Calculated properties

grattarolaite (Fe3O3(PO4)) / HSE06 hybrid DFT / largest magnitude of the magnetisation integrated over one Fe-centred atomic sphere 3.89 μB / largest magnitude of the magnetisation integrated over one O-centred atomic sphere 0.13 μB; vs experiment: ordered moment = 4.14 μB (rhombohedral, for Fe, neutron powder diffraction)
Hf1 Si4 Ti1 Zr2 [P21], SL with (m, n) = (2, 2) / rev-vdW-DF2 / mean density of states in a window of roughly ±0.4 eV centred on EF 0.348 states/eV per atom
Hf1 O9 Si3 Sr1 [P-6c2], nitrogen substituting for oxygen, 6k site at (0.42, 0.29, 0.25) / r2SCAN with HSE06 band edges (remark: further charges may be stable) / E(1-/0) - E_VBM 2.69 eV / E_CBM - E(1-/0) 3.86 eV
MgCd4S5 [R3m] / r2SCAN+rVV10 / average electron effective mass 0.19 m_0
La2 Sr1 Te4 [I-42d] / r2SCAN+rVV10 / conduction-band effective mass parallel to the ab plane 0.75 m_0 / c-axis electron effective mass 0.45 m_0
C13H14Co [Pc] / r2SCAN+rVV10 / density-of-states mass of conduction electrons 7.1 m_0 / CB effective density of states at 300 K 4.8e+20 cm⁻³ / energy offset of the next same-spin conduction band 0.00 eV / DOS effective mass m*_DOS (holes) 17 m_0 / effective valence band density of states (300 K) 1.8e+21 cm⁻³ / energy separation to the next valence band of the same spin 0.00 eV
Br2 Te2 Zr1 [C2/m] / r2SCAN+rVV10 / layer exfoliation energy 15.6 meV/Å^2 / energy cost per atom of exfoliating a layer 71 meV per atom / single-layer ionisation potential 5.63 eV
Ba1 Bi2 Sc1 [C2/m] / r2SCAN+rVV10 / imaginary part of the dielectric constant due to interband transitions at 3 eV 9.5 / imaginary part of the dielectric constant due to interband transitions at 5 eV 8.6
Bi4 O11 Ta2 [P-1] / MACE-MPA-0 (machine-learned potential) / formation enthalpy -2.14 eV per atom
C2 Cr4 Ge1 S1 [P-6m2] / HSE06 hybrid DFT / calculated band gap 0.00 eV
Ga1 Pt2 V1 [P4/mmm] / r2SCAN meta-GGA / modulus of the gallium nuclear quadrupole coupling e²Qq/h 12.5 MHz / maximum gallium nuclear quadrupole resonance (NQR) frequency 6.26 MHz
Fe(NH3)2C2O4 [C2/c] / r2SCAN+U+rVV10 / elastic constant C44 6.9 GPa / elastic constant C55 8.4 GPa / elastic constant C66 5.4 GPa / elastic constant C15 7.2 GPa / elastic constant C25 -4.1 GPa / elastic constant C35 -1.5 GPa
Ag1 In4 Mn1 S8 [R3m] / r2SCAN meta-GGA / mean Bader charge on silver atoms 0.47 e / mean Bader charge on manganese atoms 1.35 e / mean Bader charge on indium atoms 1.44 e / mean Bader charge on sulfur atoms -0.95 e
Br1 S1 Sb1 [C2/m], under 2 GPa / vdW-DF2 / atomic volume 28.3 Å³/atom; vs experiment: Br1 S1 Sb1 (Pnma) at ambient pressure: volume = 26.75 Å³/atom (diffraction)
Ag1 Ga1 Hg2 S4 [I-42m], electrons in the conduction band / r2SCAN with spin–orbit coupling (remark: The undoped crystal's own electrons and holes change the coefficient by 10 μV/K or more up to 10¹⁸ per cm³ at 900 K, and the second set's often at heavier doping and lower temperature too. Those values hang on the gap, and on giving electrons and holes the same relaxation time. r2SCAN usually makes a gap too narrow. HSE06 gives these bands a gap of 1.20 eV) / 900 K Seebeck coefficient when doped to 1e+18 carriers per cubic centimeter -229 uV/K / 900 K Seebeck coefficient when doped to 1e+19 carriers per cubic centimeter -171 uV/K / 900 K Seebeck coefficient when doped to 1e+20 carriers per cubic centimeter -67 uV/K
O4 S3 Sc4 [Amm2] / r2SCAN meta-GGA / minimum scandium–oxygen bond distance d_min 2.05 Å / S–S nearest-neighbor distance 2.12 Å / minimum scandium–sulfur bond distance d_min 2.70 Å